| Element | First ionization potential (eV) |
|---|---|
| thallium (Tl) | 6.11 |
| lead (Pb) | 7.42 |
| bismuth (Bi) | 7.29 |
| polonium (Po) | 8.42 |